First-principles data

At the DFT (r2SCAN) level, LuMnCoSi2 (I-4m2) shows a ρ_calc of 7.74 g/cm3, a formation energy with respect to competing phases of 30 meV/atom, an energy of cohesion of 4.98 eV/atom and a density of states at the Fermi energy of 0.43 per eV per atom.

According to hybrid DFT (HSE06), NaCu2TaSe4 (P-42m) has a theoretical band-gap energy of 2.41 eV.

At the r2SCAN, of the electrons alone, at long wavelengths level, Bi2O2(C4O4) (C2/m, no. 12) shows a birefringence δ of 0.333 and a refractive index of 2.087.

At the GW (G₀W₀@PBE) level, ZrTiO4 (P-4m2, no. 115) (under 8 GPa pressure) shows a theoretical band-gap energy of 3.94 eV. In experiments on ZrTiO4 (alloy, Pbcn) at ambient pressure, the band gap is 3.65 eV (diffuse reflectance at room temperature).